Measurements on KCo2Se2 (I4/mmm) find an ordered moment of 0.72 μB (single crystal, for Co, SQUID-VSM magnetisation). KCo₂Se₂ (I4/mmm, #139) was studied in HSE06, where its electronic DOS in a window of about ±0.2 eV centered on the Fermi energy equals 0.232 states/eV per atom, its spin polarization near EF equals -8.20 % and its maximum atom-resolved spin moment equals 2.147 μB.
Within PBEsol, Rh₄Al (I4/m, #87) is found to have an electronic DOS in a window of about ±0.2 eV centered on the Fermi energy of 0.982 states/eV per atom.
Within r2SCAN+SOC, VFe₂ (I4/mmm, #139) (remark: doubtful) is found to have an electronic DOS in a window of about ±0.2 eV centered on the Fermi energy of 0.435 states/eV per atom, a maximum atom-resolved spin moment of 2.595 μB and a magnitude of the largest atomic orbital magnetic moment of 0.043 μB.
Within LDA, Ir₂CuZn (P4mm, #99) (uniaxial strain ∥ [100]: +1.5%) is found to have an electronic DOS in a window of about ±0.2 eV centered on the Fermi energy of 0.819 states/eV per atom, a Fermi-surface average of vF of 3.351 10⁵ m/s, a strain energy of 1.906 meV per atom and a tension-positive uniaxial stress of 2.668 GPa.
Pd₃Al (I4/mmm, #139) was studied in rSCAN, where its electronic DOS in a window of about ±0.2 eV centered on the Fermi energy equals 0.422 states/eV per atom and its Fermi-surface average of vF equals 5.865 10⁵ m/s.
Al3Te2Se2 (C2/m) (+0.75% biaxial strain in the (100) plane) was studied in PBEsol, where its electronic DOS in a window of about ±0.2 eV centered on the Fermi energy equals 0.222 states/eV per atom, its strain energy equals 0.816 meV per atom and its average in-plane stress (σxx + σyy)/2 (tensile > 0) equals 0.784 GPa.
Within MN15-L, Pd₂B (Pnnm, #58) is found to have an electronic DOS in a window of about ±0.2 eV centered on the Fermi energy of 0.253 states/eV per atom.
Zr₂Co (I4/mcm, #140) was studied in HSE06, where its electronic DOS in a window of about ±0.2 eV centered on the Fermi energy equals 0.724 states/eV per atom.
Ti2VSi2Ge (Cmmm) was studied in N12, where its electronic DOS in a window of about ±0.2 eV centered on the Fermi energy equals 0.648 states/eV per atom.
Within SCAN, TiMoCN (R3m, #160) (in the unit cell of TiZrCN) is found to have an electronic DOS in a window of about ±0.2 eV centered on the Fermi energy of 0.429 states/eV per atom and a Fermi-surface average of vF of 4.587 10⁵ m/s.
Within PBEsol, Zr₅NiZn₄ (P4/mmm, #123) ((001)-plane biaxial strain: +1.6%, cell clamped out of plane) (remark: doubtful: the average over energy may be far from the value at the Fermi level itself, and can even change the other way) is found to have an electronic DOS in a window of about ±0.2 eV centered on the Fermi energy of 0.773 states/eV per atom.
NbRh₂ (Fd3̄m, #227) was studied in optB86b-vdW, where its electronic DOS in a window of about ±0.2 eV centered on the Fermi energy equals 1.469 states/eV per atom.
Within PBEsol, the (100) facet of Ta₄Pt (I4/m, #87) (10.6 Å thin film) is found to have an electronic DOS in a window of about ±0.2 eV centered on the Fermi energy of 0.791 states/eV per atom.
CsTlRuH₆ (F4̄3m, #216) was studied in PBEsol, where its electronic DOS in a window of about ±0.2 eV centered on the Fermi energy equals 0.647 states/eV per atom.
HfTiZnIn (P4mm, #99) (biaxially strained by +2.4% in the (001) plane) was studied in LDA, where its electronic DOS in a window of about ±0.2 eV centered on the Fermi energy equals 0.943 states/eV per atom, its Fermi-surface average of vF equals 2.461 10⁵ m/s, its strain energy equals 7.181 meV per atom and its average in-plane stress (σxx + σyy)/2 (tensile > 0) equals 1.931 GPa.
Zr₂TaCN (C2, #5) was studied in LDA, where its electronic DOS in a window of about ±0.2 eV centered on the Fermi energy equals 0.338 states/eV per atom.